Simulation summary

We ran r2SCAN on Sc3Cu4Si4 [Immm] and found that its density of electronic states at εF is 0.39 per eV per atom. We ran r2SCAN on the (10-1) surface of NaAgGa2O4 [P21] and found that its surface energy γ is 0.88 J/m2. When B(10-11) with a TaN(10-10) [P-62m] overlayer is calculated with r2SCAN+rVV10 with HSE06 band edges (remark: this method failed a lab check: a barrier's change between two metals on one substrate), the barrier height ΦBn is 1.50 eV and the barrier height ΦBp is 0.55 eV. We ran HSE12s on NaAg3HfS4 [P-43m, No. 215] (under +1.12% shear between [001] and [110]) and found that its calculated Eg^dir is 3.067 eV. We ran r2SCAN+SOC on Ta substituting for Nb in Zr3NbN4 [R-3m] (1 in 4) and found that its density of states N(E) averaged over approximately EF ± 0.4 eV is 0.352 states/eV per atom. We ran PET-OMAD-S (machine-learned potential) on calcium molybdate [I4_1/amd, No. 141] and found that its mean atomic volume is 14.7 Å^3/atom. Measurements on CaMoO4 (I41/a) find a volume of 12.98 Å³/atom (diffraction). We ran r2SCAN+rVV10 on Sr3AgN [Pm-3m, No. 221] and found that its 4d orbital population per Ag atom (occupied states) is 9.9, its occupied Ag 4d band centre relative to EF is -4.70 eV, its 2p orbital population per N atom (occupied states) is 4.9 and its occupied N 2p band centre relative to EF is -1.62 eV. When beta-sodium gallate is calculated with r2SCAN, the stiffness coefficient c44 is 49.9 GPa, the stiffness coefficient c55 is 26.3 GPa and the stiffness coefficient c66 is 50.6 GPa. We ran r2SCAN on Na3FeS3 [P2_1/c, No. 14] and found that its phonon free energy at 50 K is 33 meV atom⁻¹, its phonon free energy at 100 K is 30 meV atom⁻¹, its phonon free energy at 200 K is 11 meV atom⁻¹, its phonon free energy at 298 K is -17 meV atom⁻¹, its phonon free energy at 600 K is -148 meV atom⁻¹ and its phonon free energy at 1000 K is -380 meV atom⁻¹. We ran r2SCAN with HSE06 band edges on Mg_Ga in MgGa2GeN4 [I-42m, No. 121] (remark: further charges may be stable) and found that its number of singly occupied orbitals in the 0 charge state is 1 and its number of singly occupied orbitals in the -1 charge state is 0.00. When Hf vacancy in Hf7ZrO16 [P-1] (site 2i at 0.33 0.09 0.97, in the growth that favours it most) is calculated with r2SCAN with HSE06 band edges, the formation energy in the +2 charge state with the Fermi level at the valence band maximum is 5.50 eV, the formation energy in the 0 charge state with the Fermi level at the valence band maximum is 6.48 eV, the formation energy in the -1 charge state with the Fermi level at the valence band maximum is 8.30 eV, the formation energy in the -2 charge state with the Fermi level at the valence band maximum is 10.42 eV, the formation energy in the -3 charge state with the Fermi level at the valence band maximum is 11.85 eV and the formation energy in the -4 charge state with the Fermi level at the valence band maximum is 13.85 eV. We ran r2SCAN+rVV10 on a-Zr0.87Y0.13O1.935 (remark: a learned potential made the glass) and found that its vibrational specific heat (harmonic, T = 500 K) is 0.539 J/g·K and its vibrational specific heat (harmonic, T = 600 K) is 0.557 J/g·K. When a (0001) film of Co (about 15 Å thick) is calculated with HSE06, the magnetic moment is 1.97 μB/atom. When LaMn2Si2 [I4/mmm, No. 139] (double counting: fixed, kelvin: 600) is calculated with r2SCAN+DMFT at 600 K with a fixed double counting, paramagnetic, the energy gap from paramagnetic DMFT is 0.0 eV, the DMFT long-time local moment along one axis in the paramagnetic state, maximum over sites is 2.68 μ_B and the largest equal-time local moment ⟨m_z²⟩^(1/2) from dynamical mean-field theory (DMFT) is 3.09 μ_B. When Mn8InCo15Si8 [F-43m, No. 216] is calculated with HSEsol, the density of states N(E) averaged over approximately EF ± 0.4 eV is 0.177 states/eV per atom, the near-EF spin polarization is 68.96 % and the highest spin magnetic moment among all atomic sites is 3.571 μ_B. When Au5Bi6 [C2/m] is calculated with r2SCAN+rVV10, the interband imaginary permittivity ε″ at 3 eV is 12 and the interband imaginary permittivity ε″ at 5 eV is 5.1.